As measured, CdS (F-43m) has a volume of 24.81 Å³/atom (diffraction). Within DFT (PBEsol), trigonal CdS in P3m1 is found to have an average volume per atom of 25 Å³ per atom. TaMoO4 in Cmmm was studied in r2SCAN+U, where its average volume per atom equals 12 Å³ per atom. Measurements on unstrained NiSi (Pnma) find a volume of 12.15 Å³/atom (diffraction). B20 NiSi (+1.2% [111] uniaxial strain) was studied in HSEsol, where its average volume per atom equals 11 Å³ per atom. monoclinic Mg$_2$AuI$_5$ in C2/m was studied in r2SCAN meta-GGA, where its average volume per atom equals 38 Å³ per atom. tetragonal SrCu$_2$Ge$_2$ in I4/mmm was studied in SG4, where its average volume per atom equals 18 Å³ per atom. Within mBEEF, monoclinic Y$_2$TeSe$_2$ in C2/m is found to have an average volume per atom of 32 Å³ per atom. Hf3Co6P5 in Pmmn was studied in r2SCAN meta-GGA, where its average volume per atom equals 13 Å³ per atom. Measurements on unstrained AlAs (F-43m) find a volume of 22.67 Å³/atom (diffraction). Within GFN1-xTB (tight binding), AlAs (biaxial ε$_∥$ = +0.75%, (001) plane) is found to have an average volume per atom of 22 Å³ per atom. Experiment gives NaMgH3 (Pnma) a volume of 11.39 Å³/atom (diffraction). NaMgH3 in Pnma was studied in HSE06 hybrid DFT, where its average volume per atom equals 11 Å³ per atom. tetragonal LiCdBN$_2$ in I-4m2 was studied in HSE06 hybrid DFT, where its average volume per atom equals 15 Å³ per atom. Within r2SCAN+U, triclinic ordered Sr$_2$FeW$_{0.5}$Mo$_{0.5}$O$_6$ in P-1 is found to have an average volume per atom of 12 Å³ per atom. Within DFT-LDA, hexagonal TaRuCo in P6$_3$/mmc (external pressure of 6 GPa) is found to have an average volume per atom of 13 Å³ per atom. Within r2SCAN meta-GGA, orthorhombic Tm$_2$Rh$_3$Al$_9$H$_2$ in Cmcm (without spin polarization) is found to have an average volume per atom of 15 Å³ per atom. Within r2SCAN meta-GGA, cubic PuCmFe$_4$ in F-43m is found to have an average volume per atom of 16 Å³ per atom. monoclinic BiSb$_3$S$_4$Te$_2$ in Cm was studied in HSE06+D3(BJ), where its average volume per atom equals 26 Å³ per atom. Within r2SCAN meta-GGA, tetragonal CsK$_4$CuO$_2$Se in P4/mmm (+1.5% [001] uniaxial strain) is found to have an average volume per atom of 29 Å³ per atom. tetragonal La$_2$In$_8$Sn in P4/mmm was studied in r2SCAN meta-GGA, where its average volume per atom equals 28 Å³ per atom. In experiments on C2H8Li2N10O3 (P-1), the volume is 9.37 Å³/atom (100 K, diffraction). triclinic C$_2$H$_8$Li$_2$N$_{10}$O$_3$ in P-1 was studied in r2SCAN+rVV10, where its average volume per atom equals 9 Å³ per atom. cubic KBaZrTaO$_6$ in F-43m was studied in r2SCAN meta-GGA, where its average volume per atom equals 14 Å³ per atom. tetragonal Ti$_3$Zn$_2$Ga in P4/mmm was studied in r2SCAN meta-GGA, where its average volume per atom equals 15 Å³ per atom. monoclinic NiCu$_3$Ga$_2$ in C2/m was studied in r2SCAN meta-GGA, where its average volume per atom equals 12 Å³ per atom. orthorhombic Sr$_2$RhAu in Amm2 was studied in r2SCAN meta-GGA, where its average volume per atom equals 28 Å³ per atom. Within PET-OMat-S (machine-learned potential), orthorhombic Ni$_7$Ag in Fmm2 is found to have an average volume per atom of 12 Å³ per atom. tetragonal Sr$_5$TaSbN$_4$ in P4/nmm was studied in r2SCAN+rVV10, where its average volume per atom equals 23 Å³ per atom.